Au2BiSb in R-3m | r2SCAN+rVV10 | EFG Vzz (Bi) 0.34 ×10²¹ V/m² | (Vxx − Vyy)/Vzz at the Bi site 0.00 | absolute value of the nuclear quadrupole coupling constant of bismuth 3.47 MHz | maximum bismuth nuclear quadrupole resonance (NQR) frequency 0.578 MHz | EFG Vzz (Sb) 1.11 ×10²¹ V/m² | (Vxx − Vyy)/Vzz at the Sb site 0.00
Ba4RuIr2O10 in Cmc2_1, #36 | r²SCAN | EFG Vzz (Ru) -1.86 ×10²¹ V/m² | absolute value of the nuclear quadrupole coupling constant of ruthenium 20.7 MHz | maximum ruthenium nuclear quadrupole resonance (NQR) frequency 6.22 MHz
MgNi3Sn3 in R-3, #148 | r²SCAN | EFG Vzz (Mg) 2.64 ×10²¹ V/m² | (Vxx − Vyy)/Vzz at the Mg site 0.00 | absolute value of the nuclear quadrupole coupling constant of magnesium 12.7 MHz | maximum magnesium nuclear quadrupole resonance (NQR) frequency 3.81 MHz | EFG Vzz (Ni) 2.45 ×10²¹ V/m² | (Vxx − Vyy)/Vzz at the Ni site 0.66
Fr2RbTlCl6 in Fm-3m, #225 | r2SCAN+rVV10 | EFG Vzz (Fr) 0.00 ×10²¹ V/m² | EFG Vzz (Rb) 0.00 ×10²¹ V/m² | EFG Vzz (Tl) 0.00 ×10²¹ V/m² | EFG Vzz (Cl) 11.8 ×10²¹ V/m² | (Vxx − Vyy)/Vzz at the Cl site 0.00 | absolute value of the nuclear quadrupole coupling constant of chlorine 23.3 MHz
AgAu4Zn3 in P4/mmm, #123 | r²SCAN | EFG Vzz (Ag) -2.01 ×10²¹ V/m² | (Vxx − Vyy)/Vzz at the Ag site 0.00
Li(H2S)(SH) in C2/m, #12 | r2SCAN+rVV10 | EFG Vzz (Li) 0.071 ×10²¹ V/m² | (Vxx − Vyy)/Vzz at the Li site 0.72 | absolute value of the nuclear quadrupole coupling constant of lithium 0.069 MHz | maximum lithium nuclear quadrupole resonance (NQR) frequency 0.037 MHz
Mn2Co5GeB2 in P4/mbm, #127 | r²SCAN | EFG Vzz (Mn) 2.88 ×10²¹ V/m² | (Vxx − Vyy)/Vzz at the Mn site 0.89 | absolute value of the nuclear quadrupole coupling constant of manganese 23.0 MHz | maximum manganese nuclear quadrupole resonance (NQR) frequency 6.19 MHz | EFG Vzz (Ge) 5.44 ×10²¹ V/m² | (Vxx − Vyy)/Vzz at the Ge site 0.00
LaSbTe in Pnma, #62 | r2SCAN+rVV10 | EFG Vzz (La) -2.60 ×10²¹ V/m² | (Vxx − Vyy)/Vzz at the La site 0.64 | absolute value of the nuclear quadrupole coupling constant of lanthanum 12.9 MHz | maximum lanthanum nuclear quadrupole resonance (NQR) frequency 2.65 MHz | EFG Vzz (Sb) -41.1 ×10²¹ V/m² | (Vxx − Vyy)/Vzz at the Sb site 0.25
Au3Sb2 in C2/c | r²SCAN | EFG Vzz (Sb) 9.42 ×10²¹ V/m² | (Vxx − Vyy)/Vzz at the Sb site 1 | absolute value of the nuclear quadrupole coupling constant of antimony 124 MHz | maximum antimony nuclear quadrupole resonance (NQR) frequency 32.7 MHz
UCr2Si2 in I4/mmm | r²SCAN | EFG Vzz (Cr) 1.87 ×10²¹ V/m² | (Vxx − Vyy)/Vzz at the Cr site 0.00 | absolute value of the nuclear quadrupole coupling constant of chromium 6.77 MHz | maximum chromium nuclear quadrupole resonance (NQR) frequency 3.38 MHz | EFG Vzz (Si) 2.32 ×10²¹ V/m² | (Vxx − Vyy)/Vzz at the Si site 0.29
Zr3PdZn2 in P4/mmm, #123 | r²SCAN | EFG Vzz (Pd) -6.49 ×10²¹ V/m² | (Vxx − Vyy)/Vzz at the Pd site 0.02 | absolute value of the nuclear quadrupole coupling constant of palladium 104 MHz | maximum palladium nuclear quadrupole resonance (NQR) frequency 31.1 MHz | EFG Vzz (Zn) 0.37 ×10²¹ V/m² | (Vxx − Vyy)/Vzz at the Zn site 0.35
SrLa2RhO6 in P2_1/c, #14 | r²SCAN | EFG Vzz (La) -15.0 ×10²¹ V/m² | (Vxx − Vyy)/Vzz at the La site 0.67 | absolute value of the nuclear quadrupole coupling constant of lanthanum 74.9 MHz | maximum lanthanum nuclear quadrupole resonance (NQR) frequency 15.3 MHz | EFG Vzz (Sr) 3.53 ×10²¹ V/m² | (Vxx − Vyy)/Vzz at the Sr site 0.79
BaPd5Ga3 in Cmcm, #63 | r²SCAN | EFG Vzz (Ba) 4.64 ×10²¹ V/m² | (Vxx − Vyy)/Vzz at the Ba site 0.13 | absolute value of the nuclear quadrupole coupling constant of barium 26.5 MHz | maximum barium nuclear quadrupole resonance (NQR) frequency 13.3 MHz
BaPt2Zn in R-3m, #166 | r²SCAN | EFG Vzz (Ba) -17.0 ×10²¹ V/m² | (Vxx − Vyy)/Vzz at the Ba site 0.00 | absolute value of the nuclear quadrupole coupling constant of barium 97.2 MHz | maximum barium nuclear quadrupole resonance (NQR) frequency 48.6 MHz | EFG Vzz (Zn) 9.60 ×10²¹ V/m² | (Vxx − Vyy)/Vzz at the Zn site 0.00
TiNbGaAl in Pmmm, #47 | r²SCAN | EFG Vzz (Ti) 3.52 ×10²¹ V/m² | (Vxx − Vyy)/Vzz at the Ti site 0.50 | absolute value of the nuclear quadrupole coupling constant of titanium 21.0 MHz | maximum titanium nuclear quadrupole resonance (NQR) frequency 4.38 MHz | EFG Vzz (Nb) 4.36 ×10²¹ V/m² | (Vxx − Vyy)/Vzz at the Nb site 0.89
CsK2MgBr5 in Immm, #71 | r2SCAN+rVV10 | EFG Vzz (Cs) 4.34 ×10²¹ V/m² | (Vxx − Vyy)/Vzz at the Cs site 0.39 | absolute value of the nuclear quadrupole coupling constant of cesium 0.360 MHz | maximum cesium nuclear quadrupole resonance (NQR) frequency 0.076 MHz | EFG Vzz (K) -0.98 ×10²¹ V/m² | (Vxx − Vyy)/Vzz at the K site 0.30
YNi3Al2 in P6/mmm, #191 | r²SCAN | EFG Vzz (Al) -2.62 ×10²¹ V/m² | (Vxx − Vyy)/Vzz at the Al site 0.83 | absolute value of the nuclear quadrupole coupling constant of aluminum 9.29 MHz | maximum aluminum nuclear quadrupole resonance (NQR) frequency 2.53 MHz
C4H8Cl4O2Re in C2/c, #15 | r2SCAN+rVV10 | EFG Vzz (Re) 17.0 ×10²¹ V/m² | (Vxx − Vyy)/Vzz at the Re site 0.07 | absolute value of the nuclear quadrupole coupling constant of rhenium 799 MHz | maximum rhenium nuclear quadrupole resonance (NQR) frequency 239 MHz
YMnO4 in I4_1/amd, #141 | r2SCAN+U | EFG Vzz (O) 8.01 ×10²¹ V/m² | (Vxx − Vyy)/Vzz at the O site 0.12 | absolute value of the nuclear quadrupole coupling constant of oxygen 4.96 MHz | maximum oxygen nuclear quadrupole resonance (NQR) frequency 1.48 MHz
Li4MgPt2Al in P-4m2, #115 | r²SCAN | EFG Vzz (Mg) -0.06 ×10²¹ V/m² | (Vxx − Vyy)/Vzz at the Mg site 0.00 | absolute value of the nuclear quadrupole coupling constant of magnesium 0.301 MHz | maximum magnesium nuclear quadrupole resonance (NQR) frequency 0.090 MHz | EFG Vzz (Al) 0.23 ×10²¹ V/m² | (Vxx − Vyy)/Vzz at the Al site 0.00
Ta8W2Mo in C2/m, #12 | r²SCAN | EFG Vzz (W) -1.91 ×10²¹ V/m² | (Vxx − Vyy)/Vzz at the W site 0.67 | EFG Vzz (Mo) 0.61 ×10²¹ V/m² | (Vxx − Vyy)/Vzz at the Mo site 0.29 | absolute value of the nuclear quadrupole coupling constant of molybdenum 0.323 MHz | maximum molybdenum nuclear quadrupole resonance (NQR) frequency 0.095 MHz
MgRuGe in Pnma, #62 | r²SCAN | EFG Vzz (Mg) -0.89 ×10²¹ V/m² | (Vxx − Vyy)/Vzz at the Mg site 0.37 | absolute value of the nuclear quadrupole coupling constant of magnesium 4.28 MHz | maximum magnesium nuclear quadrupole resonance (NQR) frequency 1.25 MHz | EFG Vzz (Ru) -7.73 ×10²¹ V/m² | (Vxx − Vyy)/Vzz at the Ru site 0.25
BaTiO3 in C2/m, #12 | r²SCAN | EFG Vzz (Ba) 10.1 ×10²¹ V/m² | (Vxx − Vyy)/Vzz at the Ba site 0.21 | absolute value of the nuclear quadrupole coupling constant of barium 57.5 MHz | maximum barium nuclear quadrupole resonance (NQR) frequency 29.0 MHz | EFG Vzz (Ti) -5.60 ×10²¹ V/m² | (Vxx − Vyy)/Vzz at the Ti site 0.07; vs experiment: BaTiO3 (P4mm): quadrupole coupling = 2.8 MHz (for Ba, for ¹³⁷Ba, at room temperature)
K4Ag2AsP in Amm2, #38 | r2SCAN+rVV10 | EFG Vzz (Ag) -21.6 ×10²¹ V/m² | (Vxx − Vyy)/Vzz at the Ag site 0.20 | EFG Vzz (As) -6.62 ×10²¹ V/m² | (Vxx − Vyy)/Vzz at the As site 0.75 | absolute value of the nuclear quadrupole coupling constant of arsenic 49.8 MHz | maximum arsenic nuclear quadrupole resonance (NQR) frequency 27.1 MHz
Y2Pd3Al5 in Ibam, #72 | r²SCAN | EFG Vzz (Y) 3.77 ×10²¹ V/m² | (Vxx − Vyy)/Vzz at the Y site 0.09
Hf2ZrPd4Sb4 in Pm | r²SCAN | EFG Vzz (Zr) -2.30 ×10²¹ V/m² | (Vxx − Vyy)/Vzz at the Zr site 0.75 | absolute value of the nuclear quadrupole coupling constant of zirconium 9.80 MHz | maximum zirconium nuclear quadrupole resonance (NQR) frequency 2.70 MHz
MgRh2Zn2 in C2/m | r²SCAN | EFG Vzz (Mg) 1.69 ×10²¹ V/m² | (Vxx − Vyy)/Vzz at the Mg site 0.71 | absolute value of the nuclear quadrupole coupling constant of magnesium 8.12 MHz | maximum magnesium nuclear quadrupole resonance (NQR) frequency 2.25 MHz | EFG Vzz (Rh) 2.03 ×10²¹ V/m² | (Vxx − Vyy)/Vzz at the Rh site 0.51
Y2RhGeSi in C2/m, #12 | r²SCAN | EFG Vzz (Rh) 8.33 ×10²¹ V/m² | (Vxx − Vyy)/Vzz at the Rh site 0.12 | EFG Vzz (Ge) 9.78 ×10²¹ V/m² | (Vxx − Vyy)/Vzz at the Ge site 0.87 | absolute value of the nuclear quadrupole coupling constant of germanium 46.3 MHz | maximum germanium nuclear quadrupole resonance (NQR) frequency 7.23 MHz
HfTaMnFe in P4mm, #99 | r²SCAN | EFG Vzz (Hf) -2.80 ×10²¹ V/m² | (Vxx − Vyy)/Vzz at the Hf site 0.00 | absolute value of the nuclear quadrupole coupling constant of hafnium 228 MHz | maximum hafnium nuclear quadrupole resonance (NQR) frequency 48.9 MHz | EFG Vzz (Ta) 3.48 ×10²¹ V/m² | (Vxx − Vyy)/Vzz at the Ta site 0.00
KScI4 in C2/c | r2SCAN+rVV10 | EFG Vzz (K) -1.22 ×10²¹ V/m² | (Vxx − Vyy)/Vzz at the K site 0.88 | absolute value of the nuclear quadrupole coupling constant of potassium 1.78 MHz | maximum potassium nuclear quadrupole resonance (NQR) frequency 0.998 MHz | EFG Vzz (Sc) 0.97 ×10²¹ V/m² | (Vxx − Vyy)/Vzz at the Sc site 0.35
NaYbSe2 in R-3m, #166 | r²SCAN | EFG Vzz (Na) -0.14 ×10²¹ V/m² | (Vxx − Vyy)/Vzz at the Na site 0.04 | absolute value of the nuclear quadrupole coupling constant of sodium 0.342 MHz | maximum sodium nuclear quadrupole resonance (NQR) frequency 0.171 MHz | EFG Vzz (Se) 2.36 ×10²¹ V/m² | (Vxx − Vyy)/Vzz at the Se site 0.08
ZrV4Ru5 in P4/mmm, #123 | r²SCAN | EFG Vzz (Zr) -8.77 ×10²¹ V/m² | (Vxx − Vyy)/Vzz at the Zr site 0.00 | absolute value of the nuclear quadrupole coupling constant of zirconium 37.3 MHz | maximum zirconium nuclear quadrupole resonance (NQR) frequency 11.2 MHz